Simulation summary

Formula & Symmetry & System & Theory & Result & expt. \\
\hline
Ba2 Cr1 O6 Ru1 & P6$_{3}$mc & double counting: following, kelvin: 600 & PBEsol+DMFT at 600 K & magnetic-ion share of the DMFT DOS at the gap edge where that share is smaller (0 if gapless or if a wide band sets the gap) 42 % & - \\
Be1 Ca1 N3 P1 & Cc & - & r2SCAN & density ρ 3.35 g cm⁻³; energy relative to the most stable decomposition products 35 meV/atom; cohesive energy of the solid 5.15 eV per atom & - \\
A15 V$_{3}$Ge & Pm$\bar{3}$n & - & PET-OMAD-S (machine-learned potential) & G$_{H}$ 70.49 GPa; Young's modulus (Voigt–Reuss–Hill average) 186.3 GPa; C$_{11}$ 281.9 GPa; C$_{12}$ 120.4 GPa; C$_{44}$ 64.35 GPa; Poisson's ratio from the Hill-averaged bulk and shear moduli 0.322 & C11 = 291.4 GPa (A15, single crystal, 298 K), C12 = 104.2 GPa (single crystal, 300 K, ultrasonic pulse technique), C44 = 69.55 GPa (A15, single crystal, 298 K) \\
α-TiO & C2/m & - & r2SCAN & √⟨v_F²⟩ 1.73 10⁵ m/s & - \\